First-principles data

r²SCAN+rVV10 run on Cs2SnGeBr6 in #160 finished: formation energy from the elements = -1.3 eV atom⁻¹
PET-OMAD-S (machine-learned potential) run on LiBeP in #129 finished: bulk modulus B0 = 59 GPa
DFT-r2SCAN run on Ba2ZrSnO6 in #225, no spin finished: theoretical density = 6.67 g cm⁻³, E_coh per atom = 6.06 eV atom⁻¹
DD-r²SCANH with spin-orbit coupling run on zinc blende AlAs finished: DD-r2SCANH minimum direct gap minus fundamental gap = 0.86 eV
DFT-r2SCAN run on NaPt3O6 in #65 finished: net spin moment = 0.1 μB/atom
r²SCAN+rVV10 run on alpha-CaSiN2 finished: net spin moment = 0.0 μB/atom
PBEsol+D3(BJ) run on ZnSiN2 in #160 (remark: doubtful) finished: relative permittivity εr (electronic contribution, averaged over directions) = 6.113, polarization-averaged long-wavelength refractive index = 2.472 [observed: ZnSiN2 (Pna21): refractive index = 2.205 (film, at 676.4 nm, along c, TE max guided mode, assumed to be n_z)]
r²SCAN+rVV10 run on Cu2HfBr6 in #148 finished: net spin moment = 0.0 μB/atom
SevenNet-l3i5 (machine-learned potential) run on Co2Pd2GeSi3 in #6 finished: formation energy from the elements = -0.5 eV atom⁻¹
DFT-PBE run on SnGe in #216, -0.8% biaxial strain in the (001) plane finished: volume = 30 A^3/atom
r²SCAN+U run on LiFeCr2O7 in #5 finished: site magnetic moment (max.) = 3.93 μB, magnetic polarization J = 0.28 T, E(lowest non-FM order) − E(FM) = -48.1 meV per magnetic atom
r²SCAN+rVV10 run on KIrSe2 in #166 finished: theoretical density = 7.19 g cm⁻³, E_coh per atom = 4.24 eV atom⁻¹
DFT-r2SCAN run on YAg2Cd in Fm-3m finished: calculated band gap = 0.0 eV
DFT-r2SCAN run on Cs2KYF6 in Fm-3m finished: volume = 21 A^3/atom [observed: volume = 21.06 Å³/atom (diffraction)]
DFT-PBEsol run on LiYSe2 in #166 finished: frequency of the lowest Γ-point optical mode (negative values denote imaginary frequencies) = 130.2 1/cm, relative permittivity εr (electronic contribution, averaged over directions) = 7.166, mean coefficient of linear thermal expansion at T = 300 K = 20.73 10⁻⁶/K, linear thermal expansivity normal to the c-axis at 300 K = 16.59 10⁻⁶/K, c-axis coefficient of thermal expansion (CTE) at 300 K = 29.02 10⁻⁶/K, Grüneisen constant γ at 300 K = 1.567
the Bethe-Salpeter equation (on r²SCAN's bands) run on PdZrCl6 in #12 finished: BSE binding energy of the lowest singlet exciton = 1.549 eV, singlet–triplet energy gap ΔEST = 734.2 meV
DFT-r2SCAN run on Gd3YSbAs3 in #221 finished: site magnetic moment (max.) = 7.05 μB, magnetic polarization J = 0.00 T, magnitude of the spin polarization at the Fermi level = 0.0 %, E(lowest non-FM order) − E(FM) = -5 meV per magnetic atom
DFT-PBE run on Rb2SiF6 in Fm-3m finished: volume = 17 A^3/atom
DFT-PBEsol run on LiPtAl2 in #225, on the lattice of LiPtGa2 finished: frequency of the lowest Γ-point optical mode (negative values denote imaginary frequencies) = 183.5 1/cm
Boltzmann equation in r²SCAN run on CdBeF4 in #88, temperature: 300 finished: average κL (r2SCAN, 300 K) = 3.58 W/m-K, minimum principal component of κph(300 K) from the BTE at the r²SCAN level = 2.68 W/m-K, max/min LTC anisotropy at 300 K (DFT-r2SCAN + BTE) = 1.51, relative coherence contribution to the lattice thermal conductivity at 300 K (BTE, r2SCAN) = 10 %
a learned potential, quasi-harmonic to first order, on a structure that the potential relaxed and DFT didn't run on YBe4Al4P8 in #164 finished: thermal expansion coefficient along the c axis at 300 K from a machine-learned potential = 6.0 10⁻⁶/K
r²SCAN+rVV10 run on KYSiS4 in #4 finished: formation energy from the elements = -1.7 eV atom⁻¹
DFT-r2SCAN run on Cs2In3 in #139 finished: net spin moment = 0.0 μB/atom
DFT-r2SCAN run on Fe2RhAl2 in #65 finished: calculated band gap = 0.0 eV
PBE+D4 run on wurtzite InN, -1.5% biaxial strain in the (0001) plane finished: elastic strain energy = 5.477 meV/atom, mean biaxial stress (tension positive) = -3.758 GPa
DFT-r2SCAN run on NaPt2Cu3 in #191 finished: theoretical density = 10.88 g cm⁻³, E_coh per atom = 4.13 eV atom⁻¹, density of states at the Fermi level = 0.38 per eV per atom
DFT-r2SCAN run on YTl2 in #191 finished: theoretical density = 10.20 g cm⁻³, energy above the convex hull of competing phases = 146 meV/atom, E_coh per atom = 2.99 eV atom⁻¹, density of states at the Fermi level = 0.40 per eV per atom
r²SCAN+D4 run on rhombohedral BiI3 finished: DOS effective mass of electrons mde = 1.82 m_0, smallest splitting between the lowest and next conduction bands near the conduction band minimum = 0.10 eV, smallest principal value of the conduction-band effective mass tensor = 0.69 m_0, heaviest principal electron mass = 3.20 m_0, vertical energy gap from the conduction band edge to the next band up = 0.34 eV, hole DOS mass = 7.41 m_0
r²SCAN+rVV10 run on BaNiS2 in #63 finished: theoretical density = 4.59 g cm⁻³, E_coh per atom = 4.77 eV atom⁻¹ [observed: BaNiS2 (tetragonal, P4/nmm): density = 4.94 g/cm³ (single crystal, directly measured density)]
DFT-r2SCAN run on TiAs2 in #129 finished: net spin moment = 0.0 μB/atom
r²SCAN+D4 run on NbTe4I in #15 finished: net spin moment = 0.0 μB/atom
r²SCAN+U run on KMnO4 in #62 finished: theoretical density = 2.79 g cm⁻³, energy above the convex hull of competing phases = 105 meV/atom [observed: density = 2.7 g/cm³ (orthorhombic, 298 K)]